{"compound": "Y3Pd2Au", "space_group": "P21/m, no. 11", "method": "r2SCAN", "Im ε_inter at ħω = 0.5 eV": 73, "Im ε_inter at ħω = 0.75 eV": 53, "Im ε_inter at ħω = 1 eV": 35, "Im ε_inter at ħω = 1.25 eV": 26, "Im ε_inter at ħω = 1.5 eV": 17, "Im ε_inter at ħω = 2 eV": 13}
{"compound": "SrCaSc4O8", "space_group": "F-43m, no. 216", "system": "+2.25% (110) biaxial strain, out-of-plane dimension fixed", "method": "r2SCAN", "frequency of the lowest Γ-point optical mode (negative values denote imaginary frequencies) [cm-1]": 149.2}
{"compound": "Ag2HgGeSeS3", "space_group": "Cm", "method": "r2SCAN", "bulk elastic modulus [GPa]": 53}
{"compound": "CrTiVO6", "space_group": "P42nm, no. 102", "method": "r2SCAN+U", "magnetic Curie temperature [K]": 30, "T_MFA [K]": 40, "Weiss temperature θW [K]": 40, "energy span of the magnon dispersion [meV]": 15, "spin stiffness D [meV Å²]": 26, "exchange stiffness constant [pJ/m]": 0.35}
{"compound": "ScNi2Ge2", "space_group": "I4/mmm", "method": "PBEsol", "elastic stiffness constant C33 [GPa]": 213.1, "elastic stiffness constant C44 [GPa]": 53.15, "Poisson's ratio (Voigt–Reuss–Hill average)": 0.356, "longitudinal acoustic velocity (polycrystalline average) [km s⁻¹]": 5.268, "polycrystalline transverse sound velocity [km s⁻¹]": 2.488, "Debye characteristic temperature from elastic data [K]": 340.5}
{"compound": "Co(PO4)(OH)", "space_group": "P-1", "method": "r2SCAN+U shifted to the HSE06 gap", "static index of refraction (electronic only)": 2.44, "high-frequency relative permittivity": 5.93, "index of refraction at 589 nm": 3.01, "long-wavelength birefringence": 0.235, "refractive-index anisotropy at 589 nm": 0.732, "direct absorption onset at α = 1 μm⁻¹ [eV]": 2.20}
{"compound": "SiC (111)B [F-43m]/cubic ZrO2 (111) heterojunction", "method": "r2SCAN+rVV10 with HSE06 band edges", "valence band offset (film relative to the substrate) [eV]": 2.01, "conduction band offset (film relative to the substrate) [eV]": -0.77, "lab value": "the interface of ZrO2 with SiC (4H): conduction band offset 1.6 eV (ZrO2's edge is the higher)"}
{"compound": "PtTa2S4Se2", "space_group": "C2/m, no. 12", "system": "under 3 GPa pressure", "method": "r2SCAN+D3(BJ)", "volume per atom [Å^3/atom]": 19.0}
{"compound": "ZrIrP", "space_group": "P-62m, no. 189", "method": "r2SCAN", "magnetic polarization J [T]": 0.032, "spin polarization at the Fermi level [%]": -30}
{"compound": "Sr2CuO3", "space_group": "Immm, no. 71", "method": "rMS-RPBEl", "volume per atom [Å^3/atom]": 15.1, "lab value": "volume 14.54 Å³/atom (diffraction)"}
{"compound": "Ag2HgGeS4", "space_group": "I-42m, no. 121", "method": "HSE06", "calculated direct gap Eg^dir [eV]": 1.23, "bandgap calculated with spin–orbit coupling (SOC) [eV]": 1.21, "calculated SOC-corrected minimum direct gap [eV]": 1.21}
{"compound": "ZrO2 (001) (baddeleyite structure)/Cu3Au (111) interface", "method": "r2SCAN+rVV10", "remark": "this method failed a lab check: a work of adhesion's change between two substrates", "interfacial cleavage energy [J/m²]": 0.90, "interfacial work of adhesion (bounded above by 2γ of the metal) [J/m²]": 0.90, "contact angle (CA) [deg]": 116}